Within HISS, the (001) surface of Ti2Fe3Pt4 (C2/m) (7.7 Å film) is found to have a calculated VBM–CBM gap of 0.00 eV.
TlAuBr2 (C2/m) was studied in HSE06, where its calculated VBM–CBM gap equals 2.94 eV.
KLaPbF6 (P3) was studied in TASK, where its calculated VBM–CBM gap equals 6.91 eV.
Ti3Ga4 (I4/mmm) was studied in r2SCAN, where its calculated VBM–CBM gap equals 0.00 eV.
InAl2SeS2 (C2/m) was studied in HSE06+D3(BJ), where its calculated VBM–CBM gap equals 2.06 eV.
Rb2AgBaCl5 (Cmc2_1) was studied in r²SCAN+rVV10, where its calculated VBM–CBM gap equals 3.55 eV.
Experimentally, WTe2 (1T' monolayer, Pmn21) has a band gap of 0.06 eV (monolayer, film, ARPES). Within DD-r²SCANH with spin-orbit coupling, 2H-WTe2 is found to have a calculated VBM–CBM gap of 1.01 eV.
Within HSE06, CuPdAsS2 (Cmc2_1) is found to have a calculated VBM–CBM gap of 0.00 eV.
Tl2BaThBr8 (Pmmm) was studied in r²SCAN+rVV10, where its calculated VBM–CBM gap equals 2.89 eV.
Within r2SCAN, SrCa3Si2 (Pmc21) is found to have a calculated VBM–CBM gap of 0.65 eV.
Within HSE06, Ir4Ga3Al (P4/mmm) is found to have a calculated VBM–CBM gap of 0.00 eV.
Ag2ZrTeO6 (R3) was studied in HSE06, where its calculated VBM–CBM gap equals 2.43 eV.
In2Se3S2 (Cm) was studied in r2SCAN, where its calculated VBM–CBM gap equals 1.88 eV.
Within HSE06+D3(BJ), TiPtS2Se2 (P-3m1) (under 1.5 GPa pressure) is found to have a calculated VBM–CBM gap of 0.00 eV.
Within r2SCAN, LaIrGaN (P4/nmm) is found to have a calculated VBM–CBM gap of 0.00 eV.
Measurements on unstrained CuBiW2O8 (P1) find a band gap of 1.97 eV (powder, band-edge photoluminescence). Within PBEsol, CuBiW2O8 (P1) (+1% biaxial strain in the (001) plane, other dimensions held) is found to have a calculated VBM–CBM gap of 1.27 eV.
Ca2RuNbO6 (P21/m) was studied in r2SCAN, where its calculated VBM–CBM gap equals 0.00 eV.
RuAg2SOF4 (Cm) was studied in LDA (remark: doubtful: the gap is so narrow that the bands may be crossed or inverted), where its calculated VBM–CBM gap equals 0.13 eV.
Within HSE06, delta-WN (P-6m2) is found to have a calculated VBM–CBM gap of 0.00 eV.
Within HSE06, NaMnInCl4 (P2_1/m) is found to have a calculated VBM–CBM gap of 4.21 eV.
Within HSE06, SrGeO4H2 (I-42d) is found to have a calculated VBM–CBM gap of 6.17 eV.
Within r²SCAN+rVV10, Ga2SbAs3 (P3_1) is found to have a calculated VBM–CBM gap of 0.23 eV.
Within r2SCAN, Ba8Au2In (C2/m) is found to have a calculated VBM–CBM gap of 0.00 eV.
Li2PbSe2 (P-3m1) was studied in r²SCANh, where its calculated VBM–CBM gap equals 2.40 eV.
Ca2MgO3 (P-3m1) was studied in r2SCAN, where its calculated VBM–CBM gap equals 4.60 eV.
Within r²SCAN+D3(BJ), Li4CdN2 (R-3m) is found to have a calculated VBM–CBM gap of 0.90 eV.
ReAlGe (I4mm) was studied in TASK, where its calculated VBM–CBM gap equals 0.41 eV.
Sr2Mn4PbSi3 (Amm2) (on the lattice of Sr2Mn4Si3Ge) was studied in HSEsol, where its calculated VBM–CBM gap equals 0.00 eV.
Within HSE06, C12H19BiN2O4S (Pc) is found to have a calculated VBM–CBM gap of 5.09 eV.
Within LDA, YAgSe2 (P2/m) is found to have a calculated VBM–CBM gap of 1.38 eV.
Within revPBE0, RbCN (Pmmn) (fixed KCN cell) is found to have a calculated VBM–CBM gap of 7.57 eV.
HfZrPtSe6 (P3m1) was studied in HSEsol, where its calculated VBM–CBM gap equals 0.54 eV.